{"compound": "intermetallic CaPd5AlGa", "space_group": "Cmmm", "method": "DFT (PBEsol)", "V/N [A^3/atom]": 15.5}
{"compound": "In3BNSb3", "space_group": "R3m", "method": "AM05", "V/N [A^3/atom]": 25.4}
{"compound": "intermetallic CrPt6Cu", "space_group": "P4/mmm", "method": "r2SCAN meta-GGA", "V/N [A^3/atom]": 14.6}
{"compound": "intermetallic Cu7In", "space_group": "Fm-3m", "method": "DFT (PBEsol)", "V/N [A^3/atom]": 12.5}
{"compound": "NbO (niobium oxide)", "space_group": "I-4m2", "method": "BEEF-vdW", "V/N [A^3/atom]": 12.9, "experiment": "NbO (Pm-3m): volume 12.44 Å³/atom (diffraction)"}
{"compound": "RaPb3O4 (radium lead oxide)", "space_group": "P-62c", "method": "r2SCAN meta-GGA", "V/N [A^3/atom]": 21.9}
{"compound": "NbInSn", "space_group": "Ama2", "method": "r2SCAN meta-GGA", "V/N [A^3/atom]": 23.1}
{"compound": "Tl4PbTe3 (thallium lead telluride)", "space_group": "I4/mcm", "method": "r2SCAN+rVV10", "V/N [A^3/atom]": 32.5, "experiment": "volume 31.96 Å³/atom (diffraction)"}
{"compound": "intermetallic Ca4In2Al", "space_group": "R-3m", "method": "r2SCAN meta-GGA", "V/N [A^3/atom]": 31.0}
{"compound": "CdCaTe2 (cadmium calcium telluride)", "space_group": "P4/mmm", "method": "PBEsol+D3(BJ)", "V/N [A^3/atom]": 27.9}
{"compound": "SnSe (tin selenide)", "space_group": "P-3m1", "method": "vdW-DF3-opt2", "V/N [A^3/atom]": 30.0, "experiment": "SnSe (Fm-3m): volume 27.27 Å³/atom (diffraction)"}
{"compound": "C24H18CuN2O8", "space_group": "P-1", "method": "r2SCAN+rVV10", "V/N [A^3/atom]": 10.2}
{"compound": "WRu3", "space_group": "P-6m2", "method": "r2SCAN meta-GGA", "V/N [A^3/atom]": 14.1}
{"compound": "Sr2GeS4", "space_group": "Pnma", "method": "r2SCAN+rVV10", "V/N [A^3/atom]": 24.8}
{"compound": "Cs4Ag2AsP", "space_group": "Amm2", "method": "r2SCAN meta-GGA", "V/N [A^3/atom]": 36.1}
{"compound": "Pt4AuP", "space_group": "C2/c", "method": "r2SCAN meta-GGA", "V/N [A^3/atom]": 16.2}
{"compound": "CaAs2O6", "space_group": "C2/c", "method": "r2SCAN meta-GGA", "V/N [A^3/atom]": 12.0}
{"compound": "CaEuV2O8 (calcium europium vanadium oxide)", "space_group": "I-4m2", "method": "r2SCAN meta-GGA", "V/N [A^3/atom]": 13.9}
{"compound": "In2TiF6 (indium titanium fluoride)", "space_group": "P-3m1", "system": "under uniaxial strain of +1.6% in the [1-100] direction", "method": "WC", "V/N [A^3/atom]": 15.6}
{"compound": "Y3P2Bi", "space_group": "P-3m1", "system": "at 4 GPa", "method": "r2SCAN meta-GGA", "V/N [A^3/atom]": 24.3}
{"compound": "intermetallic U2Co3Al", "space_group": "P6_3/mmc", "method": "r2SCAN meta-GGA", "V/N [A^3/atom]": 14.6}
{"compound": "Sr3Sc(BO3)3", "space_group": "R-3", "method": "r2SCAN meta-GGA", "V/N [A^3/atom]": 12.2, "experiment": "volume 12.20 Å³/atom (diffraction)"}
{"compound": "KAgC2", "space_group": "P4/mmm", "system": "-2.25% biaxial strain in the (110) plane", "method": "r2SCAN meta-GGA", "V/N [A^3/atom]": 23.0}
{"compound": "CsRuBr6 (cesium ruthenium bromide)", "space_group": "F-43m", "method": "r2SCAN+rVV10", "V/N [A^3/atom]": 35.2}
{"compound": "intermetallic Co6RhPt", "space_group": "P4/mmm", "method": "r2SCAN meta-GGA", "V/N [A^3/atom]": 12.1}
{"compound": "FeHfF6 (iron hafnium fluoride)", "space_group": "R-3m", "method": "DFT (PBEsol)", "V/N [A^3/atom]": 16.5}
{"compound": "K4MgPu3O12 (potassium magnesium plutonium oxide)", "space_group": "Im-3m", "method": "r2SCAN+U", "V/N [A^3/atom]": 14.7}
{"compound": "Co2CrTi3(PO4)6", "space_group": "R3", "method": "r2SCAN+U", "V/N [A^3/atom]": 12.1}
{"compound": "CuAlSTe", "space_group": "Cc", "method": "PET-OMAD-S+D3(BJ) (machine-learned potential)", "V/N [A^3/atom]": 21.3}
{"compound": "FePdAs (iron palladium arsenide)", "space_group": "P4/nmm", "method": "DFT (PBEsol)", "V/N [A^3/atom]": 13.6}
{"compound": "intermetallic IrAu3", "space_group": "I4/mmm", "method": "r2SCAN+rVV10", "V/N [A^3/atom]": 16.4}
{"compound": "Sc3Si", "space_group": "P63/mmc", "method": "PET-OMat-S (machine-learned potential)", "V/N [A^3/atom]": 19.9}